DFT results

D022 VPt$_3$, -0.75% biaxial strain in the (100) plane | r2SCAN meta-GGA | cell parameter along the c axis: 7.852 Å | ρ$_{calc}$: 18.01 g cm⁻³ | mean nearest-neighbour distance: 2.733 Å | minimum first-shell coordination distance d$_{min}$ of Pt: 2.733 Å | first-shell Pt bond distance (max.): 2.771 Å | perpendicular strain ε$_⊥$ along the (100) normal: 0.829 %; vs expt.: unstrained VPt3 (I4/mmm): a = 3.846, c = 7.796 Å
WV$_2$O$_6$ in P4$_2$/mnm, -0.75% uniaxial strain along [100] | r2SCAN meta-GGA | cell parameter along the c axis: 8.883 Å | ρ$_{calc}$: 6.707 g cm⁻³ | mean nearest-neighbour distance: 1.935 Å | minimum first-shell coordination distance d$_{min}$ of O: 1.926 Å | first-shell O bond distance (max.): 2.014 Å | mean transverse strain ε$_{trans}$: 0.297 %; vs expt.: unstrained WV2O6 (P42/mnm): density = 6560 kg/m³; unstrained WV2O6 (trirutile, P42/mnm): a = 4.629, c = 8.912 Å (X-ray powder diffraction)
CdMgSTe in Pmm2, -2.25% biaxial strain in the (100) plane | r2SCAN meta-GGA | cell parameter along the c axis: 5.926 Å | ρ$_{calc}$: 4.366 g cm⁻³ | mean nearest-neighbour distance: 2.565 Å | minimum first-shell coordination distance d$_{min}$ of S: 2.461 Å | first-shell S bond distance (max.): 2.591 Å
KNaTl$_2$Cl$_8$ in I-4, -3% uniaxial strain along [100] | r2SCAN meta-GGA | cell parameter along the c axis: 15.13 Å | ρ$_{calc}$: 3.680 g cm⁻³ | mean nearest-neighbour distance: 2.553 Å | minimum first-shell coordination distance d$_{min}$ of K: 3.075 Å | first-shell K bond distance (max.): 3.272 Å | mean transverse strain ε$_{trans}$: 1.172 %
D019 WCo3 in P63/mmc, +0.8% biaxial strain in the (10-10) plane | GGA-PBEsol | cell parameter along the c axis: 4.077 Å | ρ$_{calc}$: 13.29 g cm⁻³ | mean nearest-neighbour distance: 2.464 Å | minimum first-shell coordination distance d$_{min}$ of Co: 2.447 Å | first-shell Co bond distance (max.): 2.620 Å | perpendicular strain ε$_⊥$ along the (10-10) normal: -0.553 %; vs expt.: unstrained WCo3 (P63/mmc): a = 5.12, c = 4.116 Å (quoted from experiment)